Simulation summary

PtSnTe in Pca2₁, orthorhombic by PBE => D_calc 10.24 g/cm3, decomposition energy (negative if stable) -65 meV/atom, cohesion energy 4.22 eV atom⁻¹, electronic density of states at the Fermi level N(E_F) 0.059 per eV per atom
K₂AgP in Cmcm, orthorhombic by r2SCAN => D_calc 3.21 g/cm3, decomposition energy (negative if stable) -42 meV/atom, cohesion energy 2.44 eV atom⁻¹
Pb₇PtI₁₆ in P1̄, triclinic, without spin polarization by rev-vdW-DF2 => D_calc 6.09 g/cm3
sodium sulfhydrate in P4/nmm, tetragonal by PBE => D_calc 1.40 g/cm3, cohesion energy 2.82 eV atom⁻¹ [experiment: NaHS (R-3m): density 1.79 g/cm³ (given as specific gravity)]
CrTiO4 in I41md by r²SCAN+U => D_calc 4.55 g/cm3, electronic density of states at the Fermi level N(E_F) 0.037 per eV per atom
PSI3 in R3m by optB86b-vdW => D_calc 3.54 g/cm3, decomposition energy (negative if stable) 117 meV/atom
TbCo2B2 in I4/mmm by PBE => D_calc 8.30 g/cm3, decomposition energy (negative if stable) -61 meV/atom, electronic density of states at the Fermi level N(E_F) 0.32 per eV per atom
KTaO2(OH)2 in Ama2 by r2SCAN => D_calc 5.48 g/cm3, decomposition energy (negative if stable) 21 meV/atom, cohesion energy 5.31 eV atom⁻¹
1T-stannic selenide by r²SCAN+rVV10 => D_calc 5.82 g/cm3, decomposition energy (negative if stable) -67 meV/atom, cohesion energy 3.40 eV atom⁻¹ [experiment: density 6.01 g/cm³ (trigonal), cohesive energy 3.03 eV per atom (heats of formation)]
MoZr₃N₄ in P6̄m2, hexagonal by PBEsol => D_calc 7.869 g/cm3, mean distance to the closest neighbouring atom 2.217 angstrom, lattice parameter a 3.078 angstrom, cell parameter along the c axis 10.95 angstrom, average distance from the Mo site to its 6 nearest neighbors 2.181 angstrom
ZrTi₅Sb₂ in P4̄m2, tetragonal by PBE => D_calc 6.42 g/cm3, decomposition energy (negative if stable) 64 meV/atom, cohesion energy 5.11 eV atom⁻¹, electronic density of states at the Fermi level N(E_F) 1.76 per eV per atom
LiBeAs in P4/nmm, tetragonal by PBEsol => D_calc 3.550 g/cm3, mean distance to the closest neighbouring atom 2.424 angstrom, lattice parameter a 3.717 angstrom, cell parameter along the c axis 6.152 angstrom, average distance from the As site to its 4 nearest neighbors 2.319 angstrom [experiment: density 3.41 g/cm³ (ZrSiS type, single crystal), a = 3.749, c = 6.219 Å (X-ray diffraction)]
LiSr₄B₃N₆ in Im3̄m, cubic by r²SCAN+rVV10 => D_calc 3.86 g/cm3, decomposition energy (negative if stable) -42 meV/atom, cohesion energy 5.40 eV atom⁻¹ [experiment: density 3.797 g/cm³ (cubic, X-ray density)]
Sr3Mg2Zn4Ga6 in I4/mmm by r2SCAN => D_calc 5.13 g/cm3, cohesion energy 2.52 eV atom⁻¹, electronic density of states at the Fermi level N(E_F) 0.378 per eV per atom
Ba₂Bi₂O₅ in P2₁/c, monoclinic by PBE => D_calc 7.20 g/cm3, decomposition energy (negative if stable) -33 meV/atom, cohesion energy 4.63 eV atom⁻¹
NiB in Cmcm by r2SCAN => D_calc 7.31 g/cm3, decomposition energy (negative if stable) 2 meV/atom, cohesion energy 5.67 eV atom⁻¹, electronic density of states at the Fermi level N(E_F) 0.26 per eV per atom [experiment: density 7.17 g/cm³ (orthorhombic, theoretical density from lattice)]
Sr₆HgIn₄ in P4/mmm, tetragonal by PBE => D_calc 4.89 g/cm3, decomposition energy (negative if stable) 31 meV/atom, cohesion energy 2.13 eV atom⁻¹, electronic density of states at the Fermi level N(E_F) 0.67 per eV per atom
Dy₂RhAg in P4/mmm, tetragonal by r2SCAN => D_calc 10.30 g/cm3, electronic density of states at the Fermi level N(E_F) 0.592 per eV per atom
Ru₃Ir in P6̄m2, hexagonal by PBEsol => D_calc 15.24 g/cm3, mean distance to the closest neighbouring atom 2.630 angstrom, lattice parameter a 2.700 angstrom, cell parameter along the c axis 8.550 angstrom, average distance from the Ir site to its 12 nearest neighbors 2.689 angstrom
Rb₃LuF₆ in P2₁/c, monoclinic by r2SCAN => D_calc 4.44 g/cm3, cohesion energy 4.73 eV atom⁻¹
ScGa₂Cl₄F in P4/mmm, tetragonal by r²SCAN+rVV10 => D_calc 2.90 g/cm3, decomposition energy (negative if stable) 109 meV/atom, cohesion energy 3.96 eV atom⁻¹
B32 LiGa by r2SCAN => D_calc 4.33 g/cm3, cohesion energy 2.57 eV atom⁻¹, electronic density of states at the Fermi level N(E_F) 0.08 per eV per atom
LiInTeI₂ in Pmmn, orthorhombic by r²SCAN+rVV10 => D_calc 5.14 g/cm3, cohesion energy 2.72 eV atom⁻¹
Li₄Br₃Cl in I4̄2m, tetragonal by r²SCAN+rVV10 => D_calc 2.70 g/cm3, decomposition energy (negative if stable) 20 meV/atom, cohesion energy 3.34 eV atom⁻¹